La (Im-3m, polycrystal): Enthalpy of the fcc to bcc transition of La at 868 °C, H(bcc) minus H(fcc); positive means bcc lies higher. bcc La reaches the P63/mmc (dhcp) form only by way of fcc, so this is the larger of two steps; the dhcp to fcc step at 310 °C adds about a tenth as much | experimental | value 753 cal/mol
Ti (P63/mmc, polycrystal): Enthalpy of the composition-invariant bcc (beta) to hcp (massive alpha) transformation in Ti with 13.5 wt% (6.5 at%) Ag, H(hcp) minus H(bcc) at the transformation temperature; negative means heat is released (uncertainty 45 cal/mol) | experimental | value -585 cal/mol
HgS (F-43m, powder, 618 K): Enthalpy of the transition from cinnabar (P3121) to zinc-blende metacinnabar, H(zinc blende) minus H(cinnabar), per mole of Hg-saturated (stoichiometric) HgS at the 345 degC transition; positive means cinnabar lies lower; uncertainty 400 cal/mol | experimental | value 1050 cal/mol
Co (P63/mmc): Enthalpy absorbed per mole of Co when hcp cobalt transforms to fcc on heating through the transition near 417 °C, averaged over single-crystal runs (positive: fcc lies above hcp) | experimental | value 113 cal/mol
Cr (Im-3m): Enthalpy of taking interstitial N out of solid solution in bcc Cr to form Cr2N, N(dissolved) + 2 Cr = Cr2N, per mole of N atoms (negative means that dissolved N lies higher in enthalpy than N in the nitride) | experimental | value -28500 cal/mol